According to r2SCAN, a random substitutional alloy of Nb0.25V0.75B2 [P6/mmm] has a formation energy from the elements of -0.74 eV per atom. According to HSE06, a N atom occupying a Se lattice site (N_Se) in Sr2Ge2Se5 [P21/c] (Wyck. 4e, frac. coords [0.1, 0.09, 0.94]) (remark: further charges may be stable) has an ε(+1/-1) − E_v of 0.44 eV and an E_c − ε(+1/-1) of 1.70 eV. According to r2SCAN, Mg2HfSnO6 [R3] has a formation energy from the elements of -2.87 eV per atom. According to HISS, the (100) surface of MgAg2GeS4 [I-4] (t_film = 5.6 Å) has a calculated band gap of 3.33 eV. At the r²SCAN+rVV10 level, Cs3NaPt2(CN)8·3H2O [C2/c] shows a hole eff. mass (b direction) of 0.32 m_e. At the r²SCAN+rVV10 with HSE06 band edges level, a Zr atom occupying an Er lattice site (Zr_Er) in double perovskite Cs2NaErCl6 shows a number of unpaired non-4f electrons (q = +1) of 0.00, a number of unpaired non-4f electrons (q = 0) of 1 and a number of unpaired non-4f electrons (q = -1) of 2. According to PBEsol, lucabindiite (KAs4O6Cl) has a V/N of 17.8 Å³/atom. Experimentally, KAs4O6Cl (P6/mmm) has a volume of 17.68 Å³/atom (diffraction). According to r2SCAN, BaCa2Au3 [Cmmm] has a single-crystal elastic constant C11 of 75.4 GPa, a single-crystal elastic constant C12 of 34.7 GPa, a single-crystal elastic constant C13 of 34.3 GPa, a single-crystal elastic constant C22 of 73.5 GPa, a single-crystal elastic constant C23 of 33.4 GPa and a single-crystal elastic constant C33 of 67.3 GPa. At the r²SCAN+rVV10 shifted to the HSE06 gap level, Rb2TbSbTe4 [P2/m] shows a zero-frequency electronic refractive index of 2.97, a high-frequency dielectric constant ε_∞ of 8.83, a refractive index at 589 nm of 3.96, a Δn (long-wavelength limit) of 0.384, a birefringence Δn at 589 nm of 1.199 and a direct absorption onset at α = 1 μm⁻¹ of 1.93 eV. According to r2SCAN, RuIr [Pmmn] has a V/N of 13.8 Å³/atom. According to r2SCAN, the (10-10) surface of Ce5AgSn3 [P63/mcm] (ending in Sn over Ce) has an atom-projected moment m of the Ce atoms closest to the surface of 1.42 μB. According to r2SCAN, beta-YPS [C2/m] ((001)-plane biaxial strain: -2%) has a cell length a of 6.746 Å, a cell length b of 8.811 Å, a c-axis lattice parameter of 4.832 Å, a density of 4.079 g/cm³, a mean nearest-neighbour (NN) spacing of 1.734 Å and a shortest bond length from Y to its first coordination sphere of 2.226 Å. In experiments on Y2Si2O7 (C2/m), a = 6.873, b = 8.97, c = 4.718 Å (298 K, on the paper's own axes). In experiments on unstrained Y2Si2O7 (keiviite, monoclinic, thortveitite group, C2/m), the density is 4.05 g/cm³.